First-principles data

formula  symmetry  case  theory  remark  result  experiment
monoclinic ordered Na0.5Li0.5PO3  C2/c, no. 15  -  r2SCAN shifted to the HSE06 gap  -  n(589 nm) at 9° from c 1.55; refractive index along the b axis at 589 nm 1.57; index of refraction at 589 nm approximately perpendicular to the bc-plane 1.58  -
monoclinic CsTlIn2Br4  P2/m, no. 10  -  DFT-PBEsol  -  compression modulus 19 GPa  -
triclinic OsBrCl4  P-1, no. 2  -  r2SCAN+rVV10  -  formation energy per atom -0.58 eV per atom  -
orthorhombic PbBi2Fe2TiO9  Cmm2, no. 35  -  r2SCAN+U shifted to the HSE06 gap  -  refractive index na at 589 nm 2.45; refractive index along the b axis at 589 nm 2.47; refractive index along the c axis at 589 nm 2.44  -
h-BN  -  -  DFT-HSE06  -  calculated band gap 5.52 eV  band gap 6.4 eV (hexagonal, approximate)
In2SnGeBr6  P4mm  -  r2SCAN+rVV10  -  me* (∥ ab) 0.19 m₀; electron effective mass along c 0.83 m₀  -
cubic antiperovskite Ca3GeO  -  Ge self-interstitial, Δμ at the growth limit of lowest defect ΔHf  r2SCAN with HSE06 band edges  further charges may be stable  formation energy at the VBM for charge state -1 2.64 eV; formation energy at the VBM for charge state -2 2.74 eV  -
orthorhombic Li2O  Pnma, no. 62  under uniaxial strain of -1% in the [010] direction  DFT-PBEsol  -  mean atomic volume 7.5 A^3/atom  unstrained Li2O (Fm-3m): volume 8.26 Å³/atom (diffraction)
monoclinic Ca2Zn2Al3  C2/m, no. 12  -  DFT-r2SCAN  -  interband ε2 at 3 eV 13; interband ε2 at 5 eV 4.5  -
tetragonal BeHgPb2As4  I-42m, no. 121  -  DFT (LDA)  -  density of states within about 0.2 eV of the Fermi energy 0.137 states/eV per atom  -
tetragonal SrIrZn2Ga  P4/mmm, no. 123  -  DFT-r2SCAN  -  Re(ε) at 633 nm 12; Im(ε) at 633 nm 8.3  -
orthorhombic RhIn3  Pnma, no. 62  -  DFT-r2SCAN  -  interband ε2 at 3 eV 17; interband ε2 at 5 eV 8.8  -
trigonal SiBi4Se7  P-3m1, no. 164  ε_biax = -3% in the (0001) plane  r2SCAN+rVV10  -  E_strained − E_unstrained 15.26 meV per atom; mean in-plane stress σ∥ (positive = tensile) -3.043 GPa  -
monoclinic CoAl2Si2  C2/m, no. 12  -  DFT-r2SCAN  -  unscreened Drude plasma frequency ħω_p 4.17 eV; lowest of the three principal unscreened plasma energies 3.29 eV; first (lowest) plasmon energy 19.29 eV; absorptance averaged over the solar spectrum in the opaque limit 45 %; visible light transmission (VLT) through a 10 nm film 18 %; bandwidth of hyperbolic dispersion 0.00 eV  -
cubic LiAgO  F-43m, no. 216  -  HISS  -  calculated band gap 0.89 eV  -
monoclinic SiPN3  P21, no. 4  -  DFT-r2SCAN  -  formation energy per atom -0.81 eV per atom  -
monoclinic ScMo2O7F  P2/c, no. 13  -  DFT-r2SCAN  -  hole effective mass along a 0.93 m₀; hole effective mass along the c axis 3.3 m₀  -
tetragonal ordered Ni3Sn0.5Ge0.5  P4/mmm, no. 123  -  DFT-r2SCAN  -  compression modulus 199 GPa  -
cubic RbKZnSe  F-43m, no. 216  -  AM05+U  without LO-TO splitting  highest-frequency Γ mode without LO–TO splitting 107 cm-1  -
triclinic C14H12BNO8  P-1, no. 2  -  r2SCAN+rVV10 shifted to the HSE06 gap  -  threshold energy for direct absorption of 1 per micrometer 4.65 eV; calculated excess of the optical onset over the energy gap 0.05 eV; threshold energy for direct absorption of 10 per micrometer 4.82 eV; coefficient of direct absorption for 589 nm light 0.00 per μm; ideal solar conversion efficiency of a 0.5 micron thick PV cell without phonon-assisted absorption 0.0 %  -
monoclinic Ca2ZrSi4O12  P21/m, no. 11  -  DFT-r2SCAN  -  convex hull distance ΔE_hull 12 meV per atom; cohesion energy 6.57 eV per atom; ρ 3.09 g/cm³  -
orthorhombic CaTiO3  -  Ti on the Ca site, Δμ at the growth limit of lowest defect ΔHf  r2SCAN with HSE06 band edges  further charges may be stable; By its imaginary polar vibration the perfect crystal would distort at 0 K, and these numbers are for the undistorted form  ΔHf (EF = E_VBM + Eg/2) -2.26 eV  -
orthorhombic Ba3AuGa  Fmmm, no. 69  -  DFT-r2SCAN  -  avg. Bader charge (Ba) 1.00 e; avg. Bader charge (Au) -1.55 e; avg. Bader charge (Ga) -1.47 e  -
tetragonal BaAgSeF  P4/nmm, no. 129  F on the Se site  DFT-HSE06  further charges may be stable  (1+/1−) level relative to the valence band maximum 1.32 eV; (1+/1−) level's depth below the conduction band minimum 0.95 eV  -
HfNb2Al  P21/m  -  DFT-r2SCAN  -  formation energy per atom -0.21 eV per atom  -
L21 TiCo2Al  -  under uniaxial strain of +3% in the [001] direction  EAM (force field)  -  mean atomic volume 13.8 A^3/atom  -
monoclinic Zn3Al24O40  Cm, no. 8  -  DFT-r2SCAN  -  compression modulus 202 GPa  -
hcp Ar  P63/mmc  -  HSE06+D3  -  calculated minimum direct band gap 10.20 eV  Ar (fcc, Fm-3m): band gap 14.2 eV
MgAl2O4 (100) grown on Ag (100)  -  -  r2SCAN+rVV10  an idealized interface; this method failed its lab check  frozen-ion A/C of the interface 0.5 m²/F; EOT increase with ions held fixed 0.2 angstrom  -
tetragonal LiCa2CuN2  P42/mnm, no. 136  -  DFT-r2SCAN  -  compression modulus 82 GPa  -
tetragonal ordered K0.5Rb0.5NaS  P4mm, no. 99  -  DFT-PBEsol  -  lowest Γ-point phonon frequency excluding acoustic modes (imaginary reported as negative) 78.04 cm-1; average high-frequency dielectric constant 3.648; direction-averaged n(0) 1.910; refractive index difference ne − no 0.006  -
HgCd2S3  Cc  -  a thermal average over PBEsol's bands (fitted to HSE06's)  -  electron conductivity effective mass (HSE06) 0.147 m₀  -